Simulation summary

formula & space group & case & theory & average volume per atom [Å^3/atom] & observed \\
\hline
Pb₃B₂O₆ & P1̄ & - & DFT (r2SCAN) & 15.1 & - \\
IrCrAgO₆ & P3̄1c & - & DFT (r2SCAN) & 11.4 & - \\
CoV₃ & Pm3̄n & -1% uniaxial strain along [001] & hybrid DFT (HSE06) & 12.0 & - \\
Al₂GeSe & I4̄2d & - & DFT (PBEsol) & 23.8 & - \\
BiPt₂Y₂Sb & Pm & - & DFT (r2SCAN) & 24.4 & - \\
Zr6RuBi2 & P-62m & - & DFT (r2SCAN) & 22.6 & - \\
Cs3Dy3PaS8 & R-3m & - & r2SCAN+rVV10 & 30.5 & - \\
Cs₂Ba₃P₄O₁₄ & P2₁2₁2₁ & - & r2SCAN+rVV10 & 17.4 & volume 17.60 Å³/atom (296 K, diffraction) \\